{"compound": "orthorhombic HfPb2GeO8", "space_group": "Cmm2, orthorhombic", "method": "DFT (PBEsol)", "volume per atom [Å³/atom]": 12.4}
{"compound": "tetragonal NbAgGa2", "space_group": "P4/mmm, tetragonal", "method": "DFT (r2SCAN)", "imaginary part of the interband dielectric function at 0.5 eV": 21, "imaginary part of the interband dielectric function at 0.75 eV": 19, "imaginary part of the interband dielectric function at 1 eV": 12, "imaginary part of the interband dielectric function at 1.25 eV": 11, "imaginary part of the interband dielectric function at 1.5 eV": 14, "imaginary part of the interband dielectric function at 2 eV": 15}
{"compound": "tetragonal Ba2AuIn3Sn4", "space_group": "P-4m2, tetragonal", "method": "DFT (r2SCAN)", "Ba 5p orbital occupancy per atom": 6.0, "centroid of the occupied Ba 5p PDOS (E_F = 0) [eV]": -14.47, "Au 5d orbital occupancy per atom": 9.7, "centroid of the occupied Au 5d PDOS (E_F = 0) [eV]": -4.42, "In 5s orbital occupancy per atom": 1.2, "centroid of the occupied In 5s PDOS (E_F = 0) [eV]": -6.07}
{"compound": "RhAg7", "space_group": "Fm-3m", "method": "DFT (r2SCAN)", "N(E) within ~0.4 eV of E_F [states/eV per atom]": 0.399, "Hill-averaged shear modulus G_H [GPa]": 32.45, "Hill Young's modulus E_H [GPa]": 89.19, "C11 [GPa]": 173.7, "C12 [GPa]": 74.48, "C13 [GPa]": 106.8}
{"compound": "cubic TaOsSb", "space_group": "F-43m, cubic", "method": "DFT (r2SCAN)", "E_above_hull [meV/atom]": 0.0, "cohesive energy E_c [eV/atom]": 6.55, "mass density [g cm⁻³]": 13.78, "formation energy with SOC [eV/atom]": -0.338}
{"compound": "MnIr2", "space_group": "Cm", "method": "r2SCAN+rVV10", "volume per atom [Å³/atom]": 13.9}
{"compound": "yttrium dititanate (100) (Fd-3m)/silver hexafluoroantimonate (100) (Ia-3)", "method": "r2SCAN+rVV10", "work of interfacial separation [J m⁻²]": 0.856, "shortest interatomic distance across the interface [angstrom]": 2.19, "interfacial dipole energy [eV]": 0.132}
{"compound": "FeNi2Ir", "space_group": "P4/mmm", "method": "DFT (r2SCAN)", "Fe-projected spin moment magnitude from a calculation with spin-orbit coupling [μB]": 3.22, "Ni-projected spin moment magnitude from a calculation with spin-orbit coupling [μB]": 0.86, "Ir-projected spin moment magnitude from a calculation with spin-orbit coupling [μB]": 0.60, "total spin magnetization with SOC [μB per formula unit]": 5.31}
{"compound": "tetragonal CaMg30MnO32", "space_group": "P4/mmm, tetragonal", "method": "r2SCAN+U", "bulk modulus B [GPa]": 164}
{"compound": "perovskite KMgF3", "space_group": "Pm-3m", "method": "PBE0", "theoretical min. direct gap [eV]": 10.53}
{"compound": "tetragonal RhAg4Zn5", "space_group": "P4/mmm, tetragonal", "method": "DFT (r2SCAN)", "remark": "metallic, and in good metals electrons carry most of the heat", "ratio of bulk to shear moduli (K/G)": 2.94, "P-wave velocity V_P [km/s]": 4.23, "shear sound velocity [km/s]": 2.04, "average sound speed v_avg [km/s]": 2.30, "Debye temperature T_D [K]": 277, "theoretical minimum κ_L [W m⁻¹ K⁻¹]": 0.76}
{"compound": "PdB2O4", "space_group": "C2/c", "method": "vdW-DF2", "volume per atom [Å³/atom]": 9.5, "experiment": "PdB2O4 (I-42d): volume = 9.24 Å³/atom (diffraction)"}
{"compound": "inverse perovskite Sr3SnO", "method": "hybrid DFT (HSE06)", "volume per atom [Å³/atom]": 27.3}
{"compound": "RbLaIn2Cl6", "space_group": "R3", "system": "+0.8% biaxial strain in the (10-10) plane", "method": "DFT (PBEsol)", "static relative permittivity": 12.1}
{"compound": "YInSTe", "space_group": "R3m", "method": "DFT (LDA)", "heat of formation [eV/atom]": -1.25}
{"compound": "tetragonal Ag4Zn4Ga", "space_group": "I4/mmm, tetragonal", "method": "DFT (r2SCAN)", "elastic constant C11 [GPa]": 131, "elastic constant C12 [GPa]": 68.8, "elastic constant C13 [GPa]": 92.2, "elastic constant C33 [GPa]": 104, "elastic constant C44 [GPa]": 43.9, "elastic constant C66 [GPa]": 22.1}